First-principles data

r2SCAN+rVV10 predicts that rhombohedral TiP2Se6 [No. 146] has a shear modulus of 13.7 GPa, a Young's modulus of 33.4 GPa, a Poisson ratio of 0.22, a density of 4.19 g/cm³, a hydrostatic bulk modulus of 17.3 GPa and a universal anisotropy index of 2.2.
r2SCAN meta-GGA predicts that hexagonal AuVS2 [No. 194] has an elastic constant (C11) of 123 GPa, an elastic constant (C12) of 14.4 GPa, an elastic constant (C13) of 58.8 GPa, an elastic constant (C33) of 412 GPa and an elastic constant (C44) of 30.3 GPa.
r2SCAN+rVV10 with HSE06 band edges gives N_{Se} in monoclinic YScSe3 [No. 12] (site 8j at 0.24 0.16 0.25, in the growth that favours it most) a formation energy with Fermi level at valence band top (charge 0) of 2.31 eV and a formation energy with Fermi level at valence band top (charge -1) of 2.32 eV.
HSE06+SOC gives hole transport in ilmenite silver antimonate [No. 148] a Seebeck coefficient at 300 K (doping 1e+18 per cm³) of 758 μV/K, a Seebeck coefficient at 300 K (doping 1e+19 per cm³) of 560 μV/K, a Seebeck coefficient at 300 K (doping 1e+20 per cm³) of 362 μV/K and a Seebeck coefficient at 300 K (doping 1e+21 per cm³) of 170 μV/K.
HSE06 hybrid DFT predicts that trigonal Y3SbAs2 [No. 164] has a theoretical band gap of 0.00 eV.
r2SCAN+rVV10 predicts that Rb2LaPaSe4 [P2/m] has a nearest neighbours (Pa–Se) of 2.94 Å, a nearest neighbours (La–Se) of 3.02 Å and a nearest neighbours (Rb–Se) of 3.40 Å.
PET-OMat-S (machine-learned potential) gives Sc3As2Se [P63/mmc] (+1.5% uniaxial strain along [0001]) an energy relative to the unstrained cell of 1.523 meV/atom and a uniaxial stress, positive in tension of 1.577 GPa.
r2SCAN meta-GGA gives YF3 [Pm-3m] (remark: without LO-TO splitting) a highest zone-center phonon of 429 cm⁻¹. In the lab, YF3 (Pnma) shows a highest zone-centre phonon of 514 cm⁻¹ (295 K, polarized Raman).
r2SCAN meta-GGA gives monoclinic RhCo6 [No. 12] a magnetic moment of 1.69 μB per atom.
HSE06 hybrid DFT gives monoclinic NaSrHfTaO6 [No. 4] a formation energy of -3.11 eV per atom.
r2SCAN meta-GGA predicts that monoclinic ScPdAu4 [No. 12] has a mean Bader basin volume (Sc) of 10.1 Å³, a mean Bader basin volume (Pd) of 16.7 Å³ and a mean Bader basin volume (Au) of 19.2 Å³.
r2SCAN meta-GGA predicts that Ca2OsH6 [Fm-3m] has a rms displacement along one axis at 0 K (Ca) of 0.049 Å, a rms displacement along one axis at 0 K (Os) of 0.030 Å and a rms displacement along one axis at 0 K (H) of 0.139 Å.
r2SCAN+rVV10 gives the (111) facet of orthorhombic DyScSe3 [No. 62] a surface energy of 0.89 J/m².
r2SCAN+rVV10 predicts that monoclinic Tl2ReO2F4 [No. 12] has a nearest neighbours (Re–O) of 1.77 Å, a nearest neighbours (Re–F) of 1.95 Å and a nearest neighbours (Tl–O) of 2.84 Å.
evGW@r2SCAN gives monoclinic InAl3P2Sb2 [No. 8] (-2% biaxial strain in the (001) plane) a theoretical smallest direct gap of 1.874 eV.
r2SCAN+U gives tetragonal Mg14CdMnO16 [No. 123] a volume of 9.7 Å³ per atom.
r2SCAN with HSE06 band edges gives H_{i} in tetragonal Cd3BeS4 [No. 121] (in the growth that favours it most) a formation energy with Fermi level at valence band top (charge +1) of 0.10 eV and a formation energy with Fermi level at valence band top (charge -1) of 4.32 eV.
r2SCAN+rVV10 gives monoclinic Nb2WS6 [No. 12] a mean Bader charge (Nb) of 1.87 e, a mean Bader charge (W) of 1.33 e and a mean Bader charge (S) of -0.84 e.
r2SCAN meta-GGA predicts that ZrCuSiAs-type LaZnAsO [P4/nmm] has a formation energy of -2.09 eV per atom.
r2SCAN+rVV10 predicts that Rb2PdI2Br4 [I4/mmm] has an energy above hull of 7 meV/atom, a cohesive energy of 2.72 eV/atom, a density of 4.70 g/cm³ and a formation energy with spin-orbit coupling of -1.056 eV/atom.
r2SCAN+U+rVV10 gives tetragonal K3Cu2Br2Cl5 [No. 139] a mean Bader basin volume (K) of 20.6 Å³, a mean Bader basin volume (Cu) of 10.5 Å³, a mean Bader basin volume (Br) of 41.6 Å³ and a mean Bader basin volume (Cl) of 25.9 Å³.
r2SCAN shifted to the HSE06 gap gives Ba3Y2F12 [P4/mbm] an onset of direct absorption at 1 per μm of 9.50 eV, a theoretical onset above band gap of 0.11 eV, an onset of direct absorption at 10 per μm of 9.93 eV, a direct absorption at 589 nm of 0.00 per μm and an efficiency of an ideal solar cell 0.5 μm thick by direct absorption of 0.0 %.
r2SCAN meta-GGA gives tetragonal SrVHO2 [No. 123] a rms displacement along one axis at 298 K (Sr) of 0.076 Å, a rms displacement along one axis at 298 K (V) of 0.057 Å, a rms displacement along one axis at 298 K (O) of 0.078 Å and a rms displacement along one axis at 298 K (H) of 0.148 Å.
r2SCAN meta-GGA predicts that orthorhombic dysprosium cobaltite [No. 62] has a density of 8.79 g/cm³ and an energy above competing phases of -25 meV/atom.